DFT results

Task: estimate the r2SCAN+rVV10 result for ordered Sn0.75Si0.25O2 (Immm).
Answer: atomic volume 10.9 Å³/atom

Q: What does r2SCAN+rVV10 give for ordered W0.5Mo0.5S2 (P-6m2)?
A: The atomic volume is 19.7 Å³/atom.

Task: estimate the DFT-PBEsol result for MnMo (P4/nmm) (remark: not the ground state).
Answer: atomic volume 13.2 Å³/atom

Task: estimate the SevenNet-0 (machine-learned potential) result for Ir6TaW (P-6m2) ((0001) plane strained biaxially by +2%).
Answer: atomic volume 15.3 Å³/atom

When O2Se (P42/mbc) is measured, the volume is 14.58 Å³/atom (139 K, diffraction).
Task: estimate the r2SCAN+D3(BJ) result for O2Se (I41/amd).
Answer: atomic volume 12.8 Å³/atom

Task: estimate the DFT-r2SCAN result for Pt3Zn7 (Imm2).
Answer: atomic volume 17.5 Å³/atom

Task: estimate the DFT-r2SCAN result for LaYCu4Sn4 (P4mm).
Answer: atomic volume 20.9 Å³/atom

Q: What does r2SCAN+U give for Fe2(HPO3)F2 (Pnma)?
A: The atomic volume is 11.3 Å³/atom.

Q: What does GFN1-xTB (tight binding) give for GeSi5 (I-4m2) (-0.8% uniaxial strain along [001])?
A: The atomic volume is 22.3 Å³/atom.

Q: What does r2SCAN+D3(BJ)-ATM+SOC give for Cu3GaS4 (I-42m)?
A: The atomic volume is 17.7 Å³/atom.

Q: What does DFT-r2SCAN give for N3Ni8Zn2 (Cmmm)?
A: The atomic volume is 10.1 Å³/atom.

Q: What does DFT-PBEsol give for PNS (P32)?
A: The atomic volume is 16.1 Å³/atom.